Computed values

crystal; symmetry; case; theory; intrinsic resistivity at 300 K [μΩ-cm]; experimental value
HfZr4O; C2/c, No. 15; -; DFT (r2SCAN); 97; -
YPd5Ga; P4/mmm; on the lattice of YPd5Si; DFT (r2SCAN); 10; -
Mo3AsP2; P-6m2, No. 187; -; DFT (r2SCAN); 13; -
white tin (tin); -; -; PBEsol + spin-orbit coupling; 10; resistivity 11.5 μΩ cm (polycrystal, 273 K, handbook value)
ScZr2N2; Immm, No. 71; -; DFT (PBEsol); 28; -
AlB2-type yttrium diboride; -; -; DFT (r2SCAN); 15; resistivity 39 μΩ cm (300 K)
eta-AuSn4; Ccce, No. 68; -; DFT (r2SCAN); 32; -